DFT results

r2SCAN+rVV10 predicts that Au2AlTe3 (space group No. 9) has a ρ × λ (worst axis) of 42.3 ×10⁻¹⁶ Ω m². r2SCAN+rVV10 predicts that a-Ti16.6Si11.4Ta4.6O67.4 (remark: a learned potential made the glass; this method failed its lab check; its conductivities tend to be low) has an Allen-Feldman thermal conductivity at 600 K of 0.969 W/m·K. DFT-PBEsol predicts that InGa2Al3N6 (space group P3m1) has an enthalpy of formation of -0.87 eV per atom. r2SCAN+rVV10 gives ordered Sn3AsTe1.5Se0.5 (space group No. 12) a volume-normalised absorption cross-section of a small spherical particle in water over 400–700 nm of 8.2 μm²/μm³ and a volume-normalised absorption cross-section of a small spherical particle in water over 700–1350 nm of 2.1 μm²/μm³. r2SCAN+U+rVV10 gives CdInVCl6 (space group No. 5) an electron effective mass for density of states calculations of 1.5 m_0, a conduction-band effective DOS at 300 K of 4.6e+19 per cm³, an energy separation to the next conduction band of the same spin of 1.44 eV, an energy separation to the opposite-spin conduction band minimum of 1.35 eV, a hole effective mass of 1.1 m_0 and a valence band DOS mass of 0.90 m_0. DFT-r2SCAN predicts that alpha-cristobalite SiO2 (space group No. 92) (T/K = 300) has a median group velocity v_g of the heat carriers of 4.3 km s⁻¹. DFT-r2SCAN predicts that TaVGe (space group No. 189) has an optical dielectric constant (real part, 633 nm) of 7.5 and an optical dielectric constant (imaginary part, 633 nm) of 29. DFT-r2SCAN predicts that Pd9Ag2Sb (space group No. 123) has an enthalpy of formation of -0.16 eV per atom. DFT-PBEsol predicts that Hf3Mn2Ir (space group No. 123) has a DOS within ~0.4 eV of E_F of 0.793 states/eV per atom, a spin polarization around the Fermi energy of -25.38 %, a G_H of 71.76 GPa, a Young's modulus (Voigt–Reuss–Hill average) of 191.3 GPa, an elastic stiffness coefficient c11 of 289.3 GPa and an elastic stiffness coefficient c12 of 145.0 GPa. DFT-r2SCAN predicts that Yb6TeO12 (space group No. 148) has an enthalpy of formation of -3.07 eV per atom. r2SCAN+U gives MgMnSi2O6 (space group C2/c) a C11 of 184 GPa, a C12 of 78.5 GPa, a C13 of 81.2 GPa, a C22 of 129 GPa, a C23 of 67.8 GPa and a C33 of 211 GPa. HSE06+BSE predicts that Ar (space group No. 225) (under 2 GPa) has a binding energy of the lowest zero-momentum exciton of 1.798 eV, an optical gap (lowest bright exciton) of 8.803 eV and an index of refraction n at a wavelength of 589 nm accounting for electron-hole attraction of 1.508. Experimentally, Ar (Fm-3m) at ambient pressure has an exciton binding of 2.06 eV (by optical transmission). Experimentally, Ar (solid, Fm-3m) at ambient pressure has a refractive index of 1.29 (at 488 nm, 60 K). DFT-r2SCAN gives BaHg2O2Cl2 (space group P4/mbm) an rms vibrational amplitude of barium along a single axis at T = 298 K of 0.120 Å, an rms vibrational amplitude of mercury along a single axis at T = 298 K of 0.121 Å, an rms vibrational amplitude of oxygen along a single axis at T = 298 K of 0.122 Å and an rms vibrational amplitude of chlorine along a single axis at T = 298 K of 0.147 Å. HSE06+D3(BJ) predicts that TaPt2S3Se3 (space group No. 8) has a DOS within ~0.4 eV of E_F of 0.314 states/eV per atom. r2SCAN+rVV10 gives the La4GeTe3 (201) surface (space group No. 65) a work function of 2.91 eV. DFT-r2SCAN gives Sr3Ca4Ag4 (space group No. 71) a DOS at E_F of 0.72 per eV per atom. DFT-r2SCAN predicts that La2NiPt3Sn4 (space group No. 115) has a La 5d partial density of states at the Fermi level per eV per La atom of 0.81, a La 4f partial density of states at the Fermi level per eV per La atom of 0.11, a Ni 3d partial density of states at the Fermi level per eV per Ni atom of 0.92, a Pt 5d partial density of states at the Fermi level per eV per Pt atom of 0.26, a Sn 5s partial density of states at the Fermi level per eV per Sn atom of 0.037 and a Sn 5p partial density of states at the Fermi level per eV per Sn atom of 0.41. DFT-r2SCAN predicts that LiAuCm4O8 (space group Cmmm) has a total moment μ_tot of 0.00 μB per formula unit. r2SCAN+rVV10 gives Tl4PoO (space group P21/m) a mean net atomic charge of Tl from Bader analysis of 0.45 e, a mean net atomic charge of Po from Bader analysis of -0.63 e and a mean net atomic charge of O from Bader analysis of -1.17 e. DFT-r2SCAN predicts that LuNbB4 (space group No. 191) has an ε″ (interband, 0.5 eV) of 19, an ε″ (interband, 0.75 eV) of 27, an ε″ (interband, 1 eV) of 32, an ε″ (interband, 1.25 eV) of 28, an ε″ (interband, 1.5 eV) of 25 and an ε″ (interband, 2 eV) of 22. r2SCANh gives LBO (LiB3O5) an optical dielectric constant of 2.52, a min ω_opt(Γ) of 115 cm⁻¹ and a maximum zone-center phonon frequency with LO-TO splitting of 1587 cm⁻¹. DFT-r2SCAN predicts that MnIn2Zr2S6 (space group No. 12) has a Mn–S nearest-neighbor distance of 2.57 Å, a Zr–S nearest-neighbor distance of 2.57 Å and an In–S nearest-neighbor distance of 3.10 Å. DFT-r2SCAN gives TaVW4 (space group No. 123) (remark: metallic, and in good metals electrons carry most of the heat) a ratio of bulk to shear moduli (K/G) of 2.34, a longitudinal acoustic velocity of 5.07 km s⁻¹, a speed of sound (transverse waves) of 2.65 km s⁻¹, a Debye sound velocity v_D of 2.96 km s⁻¹, a θ_Debye of 352 K and an amorphous limit of the lattice thermal conductivity of 0.92 W/m·K. rev-vdW-DF2 predicts that the point defect V_Pt⁰ (next to 5 Se and 1 Te) in ordered PtS0.25SeTe0.75 (space group No. 8) (cell size N_atoms = 24) has a DOS within ~0.4 eV of E_F of 0.351 states/eV per atom.